tetragonal K₃TaO₈ [I4̄2m] by r²SCAN → volume per atom 15.0 A^3/atom
hexagonal LiBC [P6₃/mmc] by PBE+D3 → volume per atom 7.6 A^3/atom
LaCd3 [Fm-3m] by r²SCAN → volume per atom 25.0 A^3/atom
RbMgPS4 [I-4] by r²SCAN+rVV10 → volume per atom 25.8 A^3/atom
Nb by PET-OMAD-S (machine-learned potential) → volume per atom 17.5 A^3/atom [observed: volume = 17.98 Å³/atom (diffraction)]
tetragonal Au₃AgY₂Lu₂ [P4̄m2] by r²SCAN → volume per atom 22.4 A^3/atom
tetragonal ReHfBa₂O₆ [P4/mmm] by r²SCAN → volume per atom 13.9 A^3/atom
monoclinic Mn₄Sr₂GeP₃ [C2/m] by r²SCAN → volume per atom 19.8 A^3/atom